{"compound": "SnRb3F5", "space_group": "I4cm, tetragonal", "method": "PBE", "net magnetization [Bohr magnetons per atom]": 0.0}
{"compound": "GaCaGeH", "space_group": "P3m1, trigonal", "method": "PBE", "calculated E_gap [eV]": 0.5}
{"compound": "Cs2AgAuCl6", "space_group": "P4/mbm", "method": "r2SCAN+rVV10", "formation energy per atom [eV per atom]": -1.3}
{"compound": "Mn2Ba5O7", "space_group": "P-1, triclinic", "method": "r2SCAN+U", "calculated E_gap [eV]": 2.4}
{"compound": "MnAgF5", "space_group": "C2/c, monoclinic", "method": "r2SCAN", "formation energy per atom [eV per atom]": -2.2}
{"compound": "TiNaS2", "space_group": "R-3m, rhombohedral", "system": "double counting: fixed, kelvin: 600", "method": "PBEsol+DMFT at 600 K with a fixed double counting", "magnetic-ion character at the poorer band edge in DMFT, set to 0 if gapless or if a wide band determines the gap [%]": 0.0}
{"compound": "Cs2S2", "space_group": "Immm", "method": "r2SCAN", "net magnetization [Bohr magnetons per atom]": 0.0}
{"compound": "AuCaLiC4", "space_group": "C2, monoclinic", "method": "r2SCAN", "calculated smallest direct gap [eV]": 3.12}
{"compound": "pyrochlore Ti2La2O7", "space_group": "Fd-3m, cubic", "system": "(001) in-plane biaxial strain of -1%", "method": "PBE", "calculated minimum direct band gap [eV]": 2.840, "lab value": "unstrained Ti2La2O7 (P21): optical gap = 4.0 eV"}
{"compound": "Hg2Ge2O5", "space_group": "C2, monoclinic", "method": "HSE06", "calculated E_gap [eV]": 4.0}
{"compound": "ordered Si0.5Ge0.5", "space_group": "Pmma, orthorhombic", "system": "+1% biaxial strain parallel to (001), zero out-of-plane strain", "method": "Tersoff (force field)", "softest optical mode frequency at q = 0 (negative if unstable) [cm-1]": 178.7}
{"compound": "YGaAl2N4", "space_group": "P-42m", "method": "RPBE", "electron effective mass m* [m_0]": 0.24}
{"compound": "BiPt4Ac", "space_group": "F-43m, cubic", "method": "r2SCAN+rVV10", "calculated E_gap [eV]": 0.0}
{"compound": "Ti2Th3N6", "space_group": "I4/mmm, tetragonal", "method": "r2SCAN, harmonic", "lowest zone-centre optical mode frequency calculated with r2SCAN (negative if imaginary) [cm-1]": 56, "highest q = 0 phonon frequency from the analytic part of the r2SCAN dynamical matrix [cm-1]": 622, "lowest r2SCAN vibrational frequency among modes that double the unit cell (negative for an imaginary mode) [cm-1]": 46, "r²SCAN minimum phonon frequency (negative if imaginary, otherwise set to 0) [cm-1]": 0, "highest r2SCAN phonon frequency [cm-1]": 829, "phonon DOS centroid (r2SCAN) [cm-1]": 309}
{"compound": "CuKTe", "space_group": "P4/nmm, tetragonal", "method": "r2SCAN+D3(BJ)", "electron effective mass m* [m_0]": 0.32}
{"compound": "PdTe2", "space_group": "P-3m1", "system": "-1.5% uniaxial strain along [11-20]", "method": "PBEsol", "unit cell dimension a [Å]": 4.040, "c lattice constant [Å]": 5.106, "density [g/cc]": 8.405, "mean nearest-neighbour distance [Å]": 2.692, "minimum distance from Te to its nearest neighbors [Å]": 2.692, "largest Te–ligand distance in the first coordination shell [Å]": 2.696, "lab value": "unstrained PdTe2 (CdI2 type, P-3m1): density = 8.29 g/cm³ (polycrystal); unstrained PdTe2 (hexagonal, P-3m1): a = 4.04, c = 5.11 Å"}
{"compound": "BaAl2", "space_group": "P4/nmm", "method": "PBE", "density [g/cc]": 3.61, "signed distance to the hull of all other phases (positive above) [meV atom⁻¹]": -1, "crystal binding energy relative to isolated atoms [eV per atom]": 3.17, "N(EF) [per eV per atom]": 0.31}
{"compound": "Ca3C2H2(CN2)", "space_group": "Cm, monoclinic", "method": "r2SCAN+rVV10", "calculated E_gap [eV]": 2.5}
{"compound": "Cu2InSb", "space_group": "P-6m2, hexagonal", "method": "r2SCAN", "B0 [GPa]": 88}
{"compound": "MoSe2, doped with 10^20.6 cm⁻³ Nb, grown at 1100 °C with anion share 0.8", "method": "r2SCAN", "remark": "in holes, at the solubility limit", "log10 of the doping limit in cm⁻³": 21.01}
{"compound": "pyrite-type CuSe2", "method": "PBEsol", "Poisson's ratio (Hill)": 0.327, "longitudinal sound velocity vl (polycrystalline) [km/s]": 4.255, "aggregate shear-wave velocity VS [km/s]": 2.156, "Debye temperature ΘD from the average sound velocity [K]": 272.5, "lab value": "Debye temperature = 250 K (calorimetric, low-temperature specific heat)"}
{"compound": "TeO2", "space_group": "P-421m", "method": "r2SCAN+D4", "static dielectric constant ε0": 16, "lab value": "TeO2 (P41212): static permittivity = 23.4 (single crystal, 298 K)"}
{"compound": "3R-MoS2", "space_group": "R3m", "method": "r2SCAN+D4", "electron effective mass m* [m_0]": 0.71, "lab value": "MoS2 (P63/mmc): electron mass = 0.85 m_e (approximate, electron-doped surface layer, density of order 1e13 cm-2, ARPES)"}
{"compound": "Zn2SrN2", "space_group": "P-3m1, trigonal", "method": "GW (G₀W₀@PBE)", "calculated E_gap [eV]": 0.7, "lab value": "band gap = 1.6 eV (powder)"}